Formula & Space group & System & Method & Remark & Result & experiment \\
\hline
Sr2ZnWO6 & Fm-3m & - & DFT (r2SCAN) & has imaginary modes; without LO-TO splitting & highest zone-center phonon frequency 873 cm-1 & Sr2ZnWO6 (P21/c): highest zone-centre phonon = 855 cm⁻¹ (powder, Raman) \\
gadolinium chromium oxide GdCrO$_4$ & I4$_1$22 & - & r²SCAN+U & - & net magnetic moment 1.33 μB/atom & GdCrO4 (I41/amd): saturation moment per atom = 1.312 μB (powder, 4 K, SQUID magnetometry at 9 T) \\
RhAsS & Pca2$_1$ & - & DFT (r2SCAN) & - & mean electron effective mass 0.65 m_e & - \\
WNi2Ir & I-4m2 & - & DFT (r2SCAN) & - & nearest neighbours (Ni–Ir) 2.60 Å; nearest neighbours (W–Ni) 2.60 Å & - \\
Ni$_4$La$_2$Ge$_3$P & P4mm & - & DFT (r2SCAN) & - & mean Bader charge (La) 1.54 e; mean Bader charge (Ni) -0.23 e; mean Bader charge (Ge) -0.43 e; mean Bader charge (P) -0.87 e & - \\
Ce$_2$Fe$_{12}$Co$_5$ intermetallic & R-3m & neutral antisite cerium on the cobalt sublattice (10-fold site), 38-atom cell, chemical potentials of the pure elements & DFT-PBEsol & doubtful & formation energy 1.33 eV & - \\
SrPbBr4 & P4/mmm & - & AM05 & - & formation energy -1.55 eV/atom & - \\
PdGa$_3$N$_{20}$O$_{56}$(010) surface & C2 & - & r²SCAN+rVV10 & perhaps lowered by a distortion & surface energy 0.19 J/m2 & - \\
ordered RbI$_{0.25}$Br$_{0.75}$ & I4/mmm & - & r²SCAN+rVV10 & - & distance to the next valence band 0.00 eV & - \\
CrTeS & P3m1 & at T = 600 K & r²SCAN+rVV10 & - & frequency below which heat is carried in 100 nm grains (50%) 51 cm-1; frequency below which heat is carried in 100 nm grains (90%) 88 cm-1 & - \\
Y$_2$Au$_3$Ga$_5$ intermetallic & P-4m2 & - & DFT (r2SCAN) & - & absorption of a small sphere in water (400 to 700 nm) 15 μm²/μm³; absorption of a small sphere in water (700 to 1350 nm) 6.5 μm²/μm³ & - \\
FeSi-type GaPt & - & - & r²SCAN with spin–orbit coupling & The undoped crystal's own electrons and holes change the coefficient by 10 μV/K or more up to 10²¹ per cm³ at 300 K, up to 10²¹ at 600 K and up to 10²¹ at 900 K, and the second set's often at heavier doping and lower temperature too. Those values hang on the overlap, and on giving electrons and holes the same relaxation time. HSE06 gives these bands no gap & undoped Seebeck coefficient (300 K) 17 μV/K; undoped Seebeck coefficient (600 K) 30 μV/K; undoped Seebeck coefficient (900 K) 36 μV/K & - \\
strontium vanadium fluoride SrVF$_6$ & R-3m & - & hybrid DFT (HSE06) & - & lowest optical phonon at the zone centre (negative if imaginary) -512.0 cm⁻¹ & - \\
PbTiWO6 & P-31c & - & DFT (r2SCAN) & - & mean Bader charge (Pb) 1.58 e; mean Bader charge (Ti) 2.34 e; mean Bader charge (W) 3.13 e; mean Bader charge (O) -1.17 e & - \\
Sc2Te3 & Immm & - & DFT-PBEsol & - & volume 28.8 Å³/atom & Sc2Te3 (Fddd): volume = 29.41 Å³/atom (298 K, diffraction) \\
Ir$_3$Fe intermetallic & Cmcm & +2% (001) biaxial strain & DFT-PBEsol & - & net magnetic moment 0.00 μB/atom & - \\
Rb2Pm2PaSe6 & C2/m & - & r²SCAN+rVV10 & 4f levels left out & energy above hull 8 meV/atom; density 5.15 g/cm³; net moment without 4f moments 1 μB per formula unit; formation energy with spin-orbit coupling -1.902 eV/atom & - \\
YTaIr2Al & I-4m2 & - & DFT (r2SCAN) & - & electrons per atom (filled shells, Y 4d) 1.9; band centre from the Fermi level (filled shells, Y 4d) -2.68 eV; electrons per atom (filled shells, Ta 5d) 3.9; band centre from the Fermi level (filled shells, Ta 5d) -3.01 eV; electrons per atom (filled shells, Ir 5d) 8.0; band centre from the Fermi level (filled shells, Ir 5d) -3.37 eV & - \\
Sc5SbTe5 & C2/m & (010) surface, ending in Sc5SbTe5 over Sc5SbTe5 & r²SCAN+rVV10 & - & tensile surface stress averaged over directions 1.1 N/m & - \\
CH$_2$O$_2$·HF & Pnma & - & r²SCAN+rVV10 & - & energy above hull 111 meV/atom; cohesive energy 4.20 eV/atom; density 1.77 g/cm³ & - \\
WCs$_2$OF$_5$ & I4mm & - & r²SCAN+U & - & sizes of spin moments (with spin-orbit coupling, W) 0.36 μB; net spin moment (with spin-orbit coupling) 0.98 μB per formula unit & - \\
ScTiNi intermetallic & Pnma & zirconium dopant on a scandium site, 1/8 substitution & vdW-DF-cx & - & density of states within about 0.4 eV of the Fermi level 0.863 states/eV per atom & - \\
RuPd$_7$Pt$_4$ intermetallic & P-3m1 & - & DFT (r2SCAN) & - & Curie Weiss temperature 227 K; magnon bandwidth 564 meV & - \\
Zr2PdPtGa2 & P-6m2 & - & DFT (r2SCAN) & - & nearest neighbours (Pd–Ga) 2.58 Å; nearest neighbours (Pt–Ga) 2.58 Å; nearest neighbours (Zr–Zr) 2.95 Å & - \\